First-principles data

1. calcium molybdenum fluoride (CaMoF<sub>5</sub>) (space group C2/c, no. 15): r2SCAN+U maximum phonon frequency 642 cm-1, ω<sub>LO</sub>,max at Γ 642 cm-1, phonon band centre 261 cm-1, Debye temperature from the mean phonon frequency 501 K, largest phonon band gap 36 cm-1, energy of zero-point lattice vibrations 48.6 meV/atom
2. Y-Co-Zn compound Y<sub>3</sub>CoZn<sub>2</sub> (space group P4/mmm, no. 123): PET-OMat-S (machine-learned potential) G<sub>Hill</sub> 30.80 GPa, Young's modulus (Voigt–Reuss–Hill average) 79.63 GPa, stiffness matrix element C11 106.8 GPa, stiffness matrix element C12 41.62 GPa, stiffness matrix element C13 46.58 GPa, stiffness matrix element C33 93.75 GPa
3. lanthanum copper sulfide (La<sub>2</sub>CuS<sub>4</sub>) (space group P2<sub>1</sub>/c, no. 14): DFT-r2SCAN highest polar longitudinal optical phonon frequency 336 cm-1
4. Os/c-BN (110) contact: DFT-r2SCAN specific interfacial energy 4.94 J/m²
5. GaAlPAs (space group P3m1, no. 156), -1.5% (0001) biaxial strain: LDA (VWN) theoretical bandgap energy 0.97 eV
6. barium strontium gold oxide (BaSr<sub>4</sub>Au<sub>2</sub>O<sub>8</sub>) (space group I4/mmm, no. 139), O self-interstitial: r2SCAN with HSE06 band edges zero-phonon line for hole capture in charge state -2 1.71 eV
7. zinc-blende BN, substitutional Fe impurity at the B site, 1 out of 27: DFT-PBEsol (remark: doubtful) theoretical width of the largest electronic gap close to E<sub>F</sub> 1.296 eV [observed: undoped BN (zinc blende, F-43m): band gap = 6.36 eV (8 K, luminescence excitation spectroscopy)]
8. yttrium gallium germanide (Y<sub>3</sub>Ga<sub>2</sub>Ge<sub>3</sub>) (space group I4cm, no. 108): DFT-r2SCAN average atomic basin volume of yttrium from Bader analysis 16.1 Å^3, average atomic basin volume of gallium from Bader analysis 21.1 Å^3, average atomic basin volume of germanium from Bader analysis 26.2 Å^3
9. strontium lanthanum gallium oxide (SrLaGa<sub>3</sub>O<sub>7</sub>) (space group Cmm2, no. 35), mobile holes (h⁺): r2SCAN + SOC thermopower at 300 K for a doping level of 1e+18 cm⁻³ 622 uV/K, thermopower at 300 K for a doping level of 1e+19 cm⁻³ 425 uV/K, thermopower at 300 K for a doping level of 1e+20 cm⁻³ 238 uV/K, thermopower at 300 K for a doping level of 1e+21 cm⁻³ 98 uV/K
10. Cs3Tl2PuO6 (space group C2/m): DFT-HSE06 theoretical minimum direct band gap 2.97 eV
11. C<sub>12</sub>H<sub>24</sub>INaO<sub>6</sub> (space group R-3, no. 148): DFT-HSE06 theoretical bandgap energy 5.72 eV
12. calcium palladium germanide (Ca<sub>2</sub>Pd<sub>4</sub>Ge<sub>3</sub>) (space group Cmce, no. 64), (101)-oriented surface: DFT-r2SCAN work function φ 3.93 eV
13. Ti2Mo (space group C2/m): DFT-r2SCAN principal component of the electric field gradient at the molybdenum site -1.37 ×10²¹ V/m², Mo-site field-gradient asymmetry parameter 0.62, Mo quadrupolar coupling constant C<sub>Q</sub> (absolute value) 0.731 MHz, highest Mo NQR frequency 0.206 MHz
14. Ni-Pd compound NiPd (space group R-3m, no. 166): DFT-r2SCAN magnetic moment 0.58 μB per atom
15. zinc gallium tin phosphide (ZnGa<sub>2</sub>SnP<sub>4</sub>) (space group Pc, no. 7): r2SCAN+rVV10 lattice contribution to the thermal conductivity at 300 K, maximized over direction (Boltzmann equation, r2SCAN functional) 51.07 W m-1 K-1
16. Ba-Ag-Al compound Ba<sub>4</sub>Ag<sub>3</sub>Al (space group Pmm2, no. 25): DFT-r2SCAN barium 5d density of states at the Fermi energy per eV per barium atom 0.79, silver 4d density of states at the Fermi energy per eV per silver atom 0.028, aluminum 3p density of states at the Fermi energy per eV per aluminum atom 0.85